1. RbBa2Mn2F11 (I4/mmm): HSE06 hybrid DFT calculated least direct gap 3.75 eV
2. Ra2AcOsO6 (Fm-3m): HSE06 hybrid DFT calculated least direct gap 2.31 eV
3. orthorhombic vanadium(V) oxide (Pmmn): HSE06 hybrid DFT calculated least direct gap 3.63 eV, calculated band gap with spin-orbit coupling 3.26 eV [measured: smallest direct gap 2.3 eV (powder, diffuse reflectance), optical gap 2.2 eV (orthorhombic, single crystal, optical absorption edge)]
4. BaGa2Sb2O7 (R32): HSE06 hybrid DFT calculated least direct gap 4.65 eV, calculated band gap with spin-orbit coupling 4.37 eV, calculated least direct gap with spin-orbit coupling 4.64 eV
5. Ge2SeS (P21/m): HSE06 hybrid DFT calculated least direct gap 0.59 eV, calculated band gap with spin-orbit coupling 0.43 eV [measured: Ge2SeS (alloy, Pnma): smallest direct gap 1.38 eV (polarised absorption and photoreflectance), band gap 1.38 eV (polarised absorption and photoreflectance)]
6. Bi4As2S3 (P-3m1): HSE06 hybrid DFT calculated least direct gap 1.09 eV, calculated band gap with spin-orbit coupling 0.08 eV, calculated least direct gap with spin-orbit coupling 0.28 eV
7. ZnAu2SiTe4 (I-42m): HSE06 hybrid DFT calculated least direct gap 0.25 eV, calculated band gap with spin-orbit coupling 0.00 eV
8. NiSiSe (Pca21): HSE06 hybrid DFT calculated least direct gap 0.85 eV, calculated band gap with spin-orbit coupling 0.34 eV
9. Pb2Y2O7 (Fd-3m): HSE06 hybrid DFT calculated least direct gap 2.32 eV, calculated band gap with spin-orbit coupling 2.27 eV, calculated least direct gap with spin-orbit coupling 2.27 eV
10. Zr2ON2 (P1): HSE06 hybrid DFT calculated least direct gap 2.94 eV, calculated band gap with spin-orbit coupling 2.80 eV
11. BaHo4Si5O17 (P21/m): HSE06 hybrid DFT (remark: 4f levels left out) calculated least direct gap 6.64 eV
12. PbInNpCl6 (P-31c): HSE06 hybrid DFT calculated least direct gap 3.44 eV
13. CaGeF4 (Amm2): HSE06 hybrid DFT calculated least direct gap 6.03 eV, calculated band gap with spin-orbit coupling 5.19 eV
14. MgZn4S5 (P3m1): HSE06 hybrid DFT calculated least direct gap 3.45 eV, calculated band gap with spin-orbit coupling 3.43 eV
15. Cu2HgGeSe3S (Cm): HSE06 hybrid DFT calculated least direct gap 0.65 eV, calculated band gap with spin-orbit coupling 0.60 eV
16. Ce6ZnSi2S14 (P3): HSE06 hybrid DFT calculated least direct gap 2.84 eV [measured: Ce6ZnSi2S14 (hexagonal, P63): band gap 1.8 eV]
17. Sc2CrMoN4 (P1): HSE06 hybrid DFT calculated least direct gap 1.66 eV
18. NiFe2O4 (NFO) (P4122): r2SCAN+U calculated least direct gap 2.46 eV
19. stannite Ag2CdGeSe4: HSE06 hybrid DFT calculated least direct gap 0.85 eV
20. CsAuPSe2S (C2/m): HSE06 hybrid DFT calculated least direct gap 2.10 eV, calculated band gap with spin-orbit coupling 2.04 eV, calculated least direct gap with spin-orbit coupling 2.07 eV
21. K3Tm2ScSe6 (C2/m): r2SCAN+rVV10 (remark: 4f levels left out) calculated least direct gap 2.61 eV
22. Na2TlGaPo4 (I-4): HSE06+D3 calculated least direct gap 0.70 eV, density 6.72 g/cm³, energy above competing phases 155 meV/atom
23. NaAg3O2 (Ibam): HSE06 hybrid DFT calculated least direct gap 1.78 eV, density 6.44 g/cm³, energy above competing phases -16 meV/atom
24. Fr5Rb3H8 (R-3m): HSE06 hybrid DFT calculated least direct gap 2.85 eV, calculated band gap with spin-orbit coupling 2.76 eV, calculated least direct gap with spin-orbit coupling 2.76 eV
25. K2Na2Eu4Nb2O13 (C2/c): HSE06 hybrid DFT calculated least direct gap 3.25 eV
26. FeCrV4O12 (C2): HSE06 hybrid DFT calculated least direct gap 2.42 eV
27. AgCu2PSe4 (I-42m): HSE06+D3 calculated least direct gap 1.53 eV, calculated band gap with spin-orbit coupling 1.49 eV, density 5.77 g/cm³, energy above competing phases 1 meV/atom
28. Li6TaTe3SeI3 (R3): HSE06 hybrid DFT calculated least direct gap 2.85 eV
29. pyrochlore Y2V2O7: HSE06 hybrid DFT calculated least direct gap 2.23 eV, density 5.26 g/cm³, energy above competing phases 49 meV/atom
30. TlBS2 (R-3m): HSE06 hybrid DFT calculated least direct gap 2.64 eV, calculated band gap with spin-orbit coupling 2.40 eV, calculated least direct gap with spin-orbit coupling 2.51 eV
31. Cd2SnSiAs4 (I-4): GW (G0W0 from r2SCAN) calculated least direct gap 0.90 eV, quasiparticle weight at valence top 0.75, quasiparticle weight at conduction bottom 0.77, calculated band gap with spin-orbit coupling 0.83 eV, calculated least direct gap with spin-orbit coupling 0.83 eV
32. K4Cr2O7 (C2): HSE06 hybrid DFT calculated least direct gap 2.38 eV